Simulation summary

formula; symmetry; case; theory; remark; result; experimental value
BiRhSc4; P2_1/m; -; r²SCAN; -; "maximum ρλ over the transport axes 44.6 ×10⁻¹⁶ Ω m²; spin polarization of the current 20 %"; -
LiHg2InS4; I-4; -; r²SCAN; -; formation enthalpy -0.7 eV/atom; -
Pt5Pd2Zr; I4/mmm; -; r²SCAN; -; "λ_ep 0.35; partial λ of the lowest three phonon branches relative to λ_tot 30 %; critical temperature for superconductivity 0.00 K; anisotropic T_c 0.10 K; phonon-enhanced Sommerfeld coefficient 28 mJ/(K² mol of formula units); sum of the spin-up and spin-down DOS at the Fermi energy 1.10 per eV per atom"; -
Sb2Se3; P21/c; (010) surface, ending in Se over Se and 2 Sb; r²SCAN+rVV10; -; outward displacement of the outermost Se atoms relative to the slab centre -0.03 Å; -
TlOsO3; R-3; -; r²SCAN+rVV10; -; energy separation to the next valence band of the same spin 0.37 eV; -
Zn2SrO3; Immm; -; r²SCAN; -; "u_rms(O) along a at 298 K 0.095 Å; rms vibrational amplitude of O in the b direction at 298 K 0.087 Å; rms vibrational amplitude of oxygen in the c direction at 298 K 0.081 Å"; -
chromium(III) telluride (Cr2Te3); P-31c; -; r²SCAN; -; total magnetic moment per atom 1.2 μB per atom; net moment = 0.8 μB/atom (from magnetisation measurements)
ZrPb2O2Se2; I4/mmm; +2% uniaxial strain parallel to [110]; HSE; -; average lateral strain -0.454 %; -
vanadium tetraphosphide (VP4); C2/c; -; HSE; doubtful: it includes the strain energy of another functional's geometry; formation enthalpy -0.4 eV/atom; -
NbCa2N3; C2/c; -; HSE; -; "computed smallest valence-to-conduction band separation at the same k-point 2.05 eV; computed SOC-corrected band gap 1.85 eV"; -
Bi2WO10Te2; C2/c; native O interstitial; r²SCAN+rVV10 with HSE06 band edges; further charges may be stable; "trap level E_t − E_v (0/2−) 1.82 eV; trap depth E_c − E_t (0/2−) 2.08 eV"; -
CsRbK2Pt2Te4; C2; +1% biaxial strain in the (010) plane; HSE; -; "a-axis length 9.215 Å; unit cell dimension b 10.70 Å; lattice constant c 8.114 Å; ρ 5.538 g/cc; average nearest-neighbor distance 3.044 Å; min. Pt–1NN distance 2.653 Å"; -
BaSc2Si3O10; P21/m; F on O's site, site 4f at 0.15 0.61 0.49, in the growth that favours it most; r²SCAN with HSE06 band edges; further charges may be stable; "formation energy in the +1 charge state with the Fermi level at the valence band maximum -3.24 eV; formation energy in the 0 charge state with the Fermi level at the valence band maximum 2.50 eV; formation energy in the -1 charge state with the Fermi level at the valence band maximum 6.89 eV"; -
AlIn4CuTe8; P-42m; -; PET-OMat-S (machine-learned potential); -; bulk elastic modulus 23 GPa; -
pyrite-type ruthenium ditelluride; -; -; r²SCAN + spin-orbit coupling; The undoped crystal's own electrons and holes change the coefficient by 10 μV/K or more up to 10¹⁸ per cm³ at 300 K, up to 10²⁰ at 600 K and up to 10²¹ at 900 K, and the second set's often at heavier doping and lower temperature too. Those values, of which some even have their sign reversed, hang on the gap, and on giving electrons and holes the same relaxation time. r2SCAN usually makes a gap too narrow. HSE06 gives these bands a gap of 0.72 eV; "number density of carriers of each sign without doping at 300 K 2.3e+17 cm⁻³; number density of carriers of each sign without doping at 600 K 9.8e+18 cm⁻³; number density of carriers of each sign without doping at 900 K 4e+19 cm⁻³"; -
uranyl molybdate (UMoO6); P2_1/c; (110) surface; r²SCAN; -; surface formation energy 0.3 J m-2; -
Zr2Pt2AlSb; I-42d; -; r²SCAN + spin-orbit coupling; The undoped crystal's own electrons and holes change the coefficient by 10 μV/K or more up to 10¹⁸ per cm³ at 900 K, and the second set's often at heavier doping and lower temperature too. Those values hang on the gap, and on giving electrons and holes the same relaxation time. HSE06 gives these bands a gap of 1.33 eV; "undoped electrical conductivity over relaxation time at 600 K 0.00019 ×10¹⁸ per Ω m s; undoped electrical conductivity over relaxation time at 900 K 0.013 ×10¹⁸ per Ω m s"; -
Mn2MgSeTe2; Immm; -; r²SCAN; not the ground state; lowest zone-centre optic mode frequency (negative when imaginary) 70.51 1/cm; -
SnGaIn2Ca; Cmcm; -; r²SCAN; -; "hyperbolic spectral bandwidth Δ(ħω) 0.00 eV; average interband contribution to Im(ε) in the 800–2500 nm range 81"; -
olivine-type CaYGaO4; Pnma; at 600 K; r²SCAN; -; "phonon frequency at 50% of cumulative κ_lat (grain size 100 nm) 82 1/cm; phonon frequency at 90% of cumulative κ_lat (grain size 100 nm) 194 1/cm"; -
Tc4VTi; P4/mmm; spin-orbit: if heavy; r²SCAN with the coupling to phonons; -; Sommerfeld coefficient γ (r2SCAN, SOC-corrected where applicable) 13.77 mJ/(mol K²); -
Cu3Mn3O8; P4332; -; r²SCAN+U; -; total magnetic moment per atom 0.6 μB per atom; -
Sc2BaF8; C2/m; -; r²SCAN; -; "⟨V_Bader⟩(Ba) 21.5 Å3; ⟨V_Bader⟩(Sc) 8.1 Å3; ⟨V_Bader⟩(F) 12.2 Å3"; -
TlGeON; Pca2_1; -; r²SCAN+rVV10; -; "electric field gradient V_zz at Tl -12.1 ×10²¹ V/m²; asymmetry parameter η of the Tl EFG tensor 0.98; electric field gradient V_zz at Ge -5.49 ×10²¹ V/m²; asymmetry parameter η of the Ge EFG tensor 0.37; abs(C_Q) for Ge 26.0 MHz; frequency of the uppermost Ge NQR line 4.29 MHz"; -
Cr3Ta4; P6/mmm; -; r²SCAN; -; average interband contribution to Im(ε) in the 800–2500 nm range 48; -
BaAs2P; C2/m; -; r²SCAN; -; formation enthalpy -0.8 eV/atom; -
CrTc2O8; C2/m; -; r²SCAN+rVV10; -; total magnetic moment per atom 0.0 μB per atom; -
AuNi4Sc; F-43m; +2.4% uniaxial strain parallel to [111]; r²SCAN; -; "electronic density of states near the Fermi level (within about 0.2 eV) 0.951 states/eV per atom; strain energy 5.169 meV per atom; tension-positive uniaxial stress 5.334 GPa"; -
HgCuNa2F8; P-1; -; HSE; -; "computed smallest valence-to-conduction band separation at the same k-point 2.74 eV; computed SOC-corrected band gap 2.21 eV"; -
Al6Si5; R-3c; cell parameters taken from Al6Ge5; r²SCAN+D3(BJ); -; m_e* 0.27 m₀; -
Li3InB2O6; P2_1/c; -; r²SCAN + spin-orbit coupling; -; "energy separation of the spin-split valence bands 0.00 meV; VB spin-splitting coefficient α 0.00 eV Å; CB spin splitting 0.00 meV; spin-splitting coefficient α_CB 0.00 eV Å"; -
CdMgSeS; P3m1; -; r²SCAN; no self-trapped carrier was found; self-trapping energy E_ST of a hole 0.00 eV; -